First-principles data

Task: estimate the the learned potential PET-MAD, at its own relaxed structure and not DFT's result for cubic Ag2O.
Answer: equilibrium volume predicted by a machine-learned interatomic potential 18.02 A^3/atom, formation energy ΔEf with structures relaxed and evaluated by a machine-learned interatomic potential -0.150 eV per atom and MLIP energy above competing phases (MLIP-relaxed structures) -25 meV per atom
Experiment gives Ag2O (Pn-3m) a volume of 17.50 Å³/atom (diffraction) and a formation enthalpy of -31 kJ/mol (298 K, Kubaschewski thermochemical tables).